Simulation summary

Ge2VF8 (P-1); r2SCAN+U+rVV10; convex hull distance ΔE_hull: 121 meV/atom; density ρ: 3.56 g/cc
Ba2In4GaSn3 (P-4m2); r²SCAN; wavelength of the dip in R(λ): 750 nm; reflectance at the dip minimum: 56 %
Y3Ru3Zn8 (C2/m), neutral Ru interstitial, 28-atom cell; r2SCAN+D3(BJ); near-Fermi-level density of states (DOS, window half-width ≈ 0.4 eV): 0.547 states/eV per atom
TlBa2InI6 (R3); r2SCAN+rVV10; average Bader charge of Tl: 0.60 e; average Bader charge of Ba: 1.52 e; average Bader charge of In: 0.65 e; average Bader charge of I: -0.72 e
Bi3InS6 (R3m); r2SCAN+rVV10; mean atomic volume: 25.2 A^3/atom
Sr2B2O5 (001)/La2Hf2O7 (110) stack; r2SCAN+rVV10 with HSE06 band edges; valence band lineup (Sr2B2O5 measured from La2Hf2O7): 0.06 eV; conduction band lineup (Sr2B2O5 measured from La2Hf2O7): 0.32 eV
Rb2TlNpCl6 (P21/c); r2SCAN+U; net magnetization: 0.13 T
F-43m AlSb(110) on P3121 GeO2(10-11); r2SCAN+rVV10 with HSE06 band edges; valence band lineup (AlSb measured from GeO2): 4.21 eV; conduction band lineup (AlSb measured from GeO2): 0.33 eV
AgCuAl2Te4 (I-42m); r2SCAN+rVV10; bulk elastic modulus: 55 GPa
MnCo5Ga2 (I4/mmm); the RPA on formation and cohesion (on r2SCAN's orbitals); RPA atomization energy per atom: 3.68 eV/atom
ZnHg5S2Te4 (P3m1), at the lattice parameters of CdHg5S2Te4; PET-OMat-S (machine-learned potential); G_VRH: 14.74 GPa; isotropic Young's modulus in the Voigt–Reuss–Hill (VRH) scheme: 38.28 GPa; C11: 53.68 GPa; C12: 21.18 GPa; C13: 18.27 GPa; C33: 62.74 GPa
CdTe (110) on top of cubic La2O3 (110); r2SCAN+rVV10; work of interfacial separation: 0.42 J/m2; shortest distance across the interface: 2.13 Å; interfacial dipole shift: 1.29 eV
crystalline TaTc on amorphous Al2O3; r²SCAN (remark: a learned potential made the glass; this method failed its lab check); EWF: 4.229 eV
CrF5 (P212121); r2SCAN+U+rVV10 shifted to the HSE06 gap; refractive index along the a axis at 589 nm: 1.74; index of refraction for b-polarized light (589 nm): 1.86; refractive index along the c axis at 589 nm: 1.77
CoTiSe4 (P2/m); r2SCAN+rVV10; plasma frequency: 2.67 eV; RMS Fermi velocity: 3.50 ×10⁵ m/s; bulk resistivity × electron mean free path: 26.2 ×10⁻¹⁶ Ω m²; plasma frequency along the direction where it is lowest: 1.04 eV; largest intraband plasma frequency: 3.78 eV; ρ_0λ along the best axis: 14.7 ×10⁻¹⁶ Ω m²
Bi2Te2O7 (C2/m), [100] axis strained uniaxially by -1%; r²SCAN (remark: without LO-TO splitting); ω_max(Γ): 716 1/cm
LiSnF5 (C2/c); r²SCAN; effective hole mass 5° away from the [101] direction: 9.7 m_e; hole effective mass along b: 14 m_e; effective hole mass 7° away from the [10−1] direction: 47 m_e
γ-Ni2SiO4, Si 2p core electrons, reference: silicon, in space group 227; r²SCAN; E_B measured from E_VBM: 100.61 eV; ΔBE: 1.82 eV; initial-state contribution to the core-level shift: 0.10 eV; screening contribution to the core-level shift: 1.72 eV
Ba (Im-3m), +3% biaxial strain in the (001) plane, other dimensions held; r²SCAN; intrinsic resistivity at 300 K: 26.3 uOhm cm; vs measured: unstrained Ba (Im-3m): resistivity 33.2 μΩ cm (polycrystal, 293 K, handbook value)
ZnTiN2 (P3m1); r²SCAN; valence-band separation E_v1 − E_v2: 0.00 eV
Ga4SnO7 (Pmn21); r²SCAN (remark: signs depend on the cell's orientation); linear EO (Pockels) coefficient r42: -2.34 pm/V; linear EO (Pockels) coefficient r51: -1.98 pm/V; linear EO (Pockels) coefficient r13: -1.46 pm/V; linear EO (Pockels) coefficient r23: -1.31 pm/V; linear EO (Pockels) coefficient r33: -0.90 pm/V
CaCoFeF6 (P42nm); r2SCAN+U and HSE06 (remark: signs depend on the cell's orientation); piezoelectric strain coefficient d15: 3.8 pC/N; piezoelectric strain coefficient d31: -0.1 pC/N; piezoelectric strain coefficient d33: 0.2 pC/N
Co8Rh2Pt (C2/m); r2SCAN+SOC; magnetocrystalline anisotropy K: 0.63 MJ/m³; MCA energy: 0.065 meV per magnetic atom; μ₀H_K: 1.0 T; magnetic hardness parameter κ: 0.57; theoretical limit of the magnetic energy product (BH)_max: 485 kJ/m³; spin-only saturation magnetization μ₀M_s: 1.56 T
Tb3CuSiSe7 (P63), Cu(Si) defect, growth conditions giving the lowest defect formation energy; r2SCAN with HSE06 band edges; formation energy at the VBM for charge state -2: 3.14 eV; formation energy at the VBM for charge state -3: 4.48 eV